## orthorhombic RhIr2 in #71
r2SCAN meta-GGA results
Im ε_inter at ħω = 3 eV: 17
Im ε_inter at ħω = 5 eV: 4.5

## LaNiZn2Al in Imm2
r2SCAN meta-GGA results
R(450 nm): 56 %
R(550 nm): 53 %
R(633 nm): 55 %
R(650 nm): 56 %

## orthorhombic KPH2 in #44
PET-MAD-S 1.6 (machine-learned potential) results
heat of formation: -0.34 eV/atom

## CsZnPO4 in Pnma
HSE06 hybrid DFT results
high-frequency dielectric constant: 2.51
RI: 1.58
optical birefringence: 0.010
normal-incidence reflectivity from ε∞: 0.051
electronic dipole polarizability: 9.45 Å³ per formula unit

## rhombohedral CaY2SnO6 in #146
r2SCAN meta-GGA results
remark: signs depend on the cell's orientation
electro-optic coefficient r13: -0.92 pm/V
electro-optic coefficient r33: 0.89 pm/V
electro-optic coefficient r11: -0.55 pm/V
electro-optic coefficient r22: -0.29 pm/V
electro-optic coefficient r41: -0.26 pm/V
electro-optic coefficient r51: 0.05 pm/V

## monoclinic InAl2P3 in #9
r2SCAN meta-GGA results
density: 3.28 g/cc
energy above the lowest-energy combination of other phases: 3 meV per atom
cohesive energy: 3.91 eV/atom

## BaSr3Ti4O12 in P4/mmm, (101) surface, ending in O (out of SrO) over TiO (out of TiO2), O (out of SrO), TiO (out of TiO2) and BaO, from the bulk band edges
r2SCAN meta-GGA results
surface ionisation energy: 6.62 eV

## monoclinic MnSn3S6 in #11
r2SCAN meta-GGA results
modulus of rigidity (G): 21.3 GPa
modulus of elasticity: 55.2 GPa
negative ratio of transverse to axial strain: 0.29
density: 4.47 g/cc
incompressibility K: 41.0 GPa
AU: 1.1

## rhombohedral LaYBiTe in #160
r2SCAN+rVV10 results
ωp: 3.95 eV
Fermi-surface rms average of vF: 6.79 ×10⁵ m/s
resistivity–mean free path product (ρλ): 22.0 ×10⁻¹⁶ Ω m²
min. plasma freq.: 3.80 eV
maximum Drude plasma frequency: 4.23 eV
ρ0λ along the best axis: 19.3 ×10⁻¹⁶ Ω m²

## orthorhombic Fe5O4F8 in #65
r2SCAN+U results
remark: without LO-TO splitting
highest Γ-point phonon frequency: 723 cm^-1

## monoclinic ReNClF5 in #11
r2SCAN+rVV10 results
modulus of rigidity (G): 7.9 GPa
modulus of elasticity: 20.3 GPa
negative ratio of transverse to axial strain: 0.29
density: 4.48 g/cc
incompressibility K: 13.5 GPa
AU: 8.3

## SiSe2(110) (Ibam)/SrHfO3(010) (Pnma) interface
r2SCAN+rVV10 results
work of separation: 0.35 J m-2
d_min (film–substrate): 2.98 Å
interfacial dipole energy: -0.30 eV

## NbIr3(110) (Pm-3m)/MgTe2(110) (Pa-3) interface
r2SCAN+rVV10 results
remark: this method failed a lab check: work of separation
work of separation: 3.01 J m-2

## monoclinic KCdI2Br in #11
r2SCAN+rVV10 results
bromine electric field gradient (Vzz): 22.0 ×10²¹ V/m²
electric field gradient asymmetry η at the bromine nucleus: 0.14
absolute value of the nuclear quadrupole coupling constant of bromine: 164 MHz
highest NQR transition frequency for Br: 82.2 MHz

## tetragonal MgAs4 in #92, S dopant on an As site (S_As), Wyckoff site 8b, x = 0.02, y = 0.9, z = 0.13, growth conditions minimizing the defect formation energy
r2SCAN with HSE06 band edges results
formation energy with the Fermi level at midgap: 1.75 eV

## rhombohedral Fr3K2AgSb2 in #166
r2SCAN+rVV10 results
volume: 41.8 A^3/atom

## Rb3Dy2HoO6 in C2/m
r2SCAN meta-GGA results
remark: 4f levels left out
E_above_hull: 2 meV per atom
density: 6.87 g/cc

## AgNbS3 in Cmcm, electrons
HSE06 with spin–orbit coupling results
900 K Seebeck coefficient when doped to 1e+18 carriers per cubic centimeter: 34 uV/K
900 K Seebeck coefficient when doped to 1e+19 carriers per cubic centimeter: -95 uV/K
900 K Seebeck coefficient when doped to 1e+20 carriers per cubic centimeter: -188 uV/K
900 K Seebeck coefficient when doped to 1e+21 carriers per cubic centimeter: -84 uV/K

## tetragonal ordered Mg0.5Cd0.5SiP2 in #82, Mg monovacancy (V_Mg)
DD-RSH-CAM results
remark: further charges may be stable
(−/2−) double acceptor level above the valence band: 0.98 eV
(−/2−) double acceptor level below the conduction band: 1.23 eV

## LaScSe3 in Pnma
r2SCAN+rVV10 results
E_above_hull: 21 meV per atom
cohesive energy: 5.48 eV/atom
density: 5.74 g/cc

## cubic titanium diselenide (TiSe2) in #227
r2SCAN meta-GGA results
K/μ: 1.71
speed of longitudinal sound waves: 4.05 km s⁻¹
transverse acoustic velocity: 2.32 km s⁻¹
average speed of sound: 2.58 km s⁻¹
Debye temperature: 272 K
minimum phonon thermal conductivity: 0.61 W/mK
measured: TiSe2 (hexagonal layered, charge density wave state, P-3m1): Debye temperature = 251 K (powder, calorimetric, heat capacity)

## Ni8P2S in C2/m
r2SCAN meta-GGA results
L*: 79
redness (a*): 0.00
yellowness (b*): 7
colour coordinate C* (CIELAB): 7

## monoclinic Sr2PtZn in #11, (010) surface plane, film 4.4 angstroms in thickness
BEEF-vdW results
mean density of states in a window of roughly ±0.2 eV centred on EF: 0.235 states/eV per atom

## orthorhombic V5Al8 in #42
r2SCAN meta-GGA results
number of electrons in occupied 3d states per V atom: 4.0
DOS-weighted average of E − EF over occupied V 3d states: -1.51 eV
number of electrons in occupied 3p states per Al atom: 2.3
DOS-weighted average of E − EF over occupied Al 3p states: -3.50 eV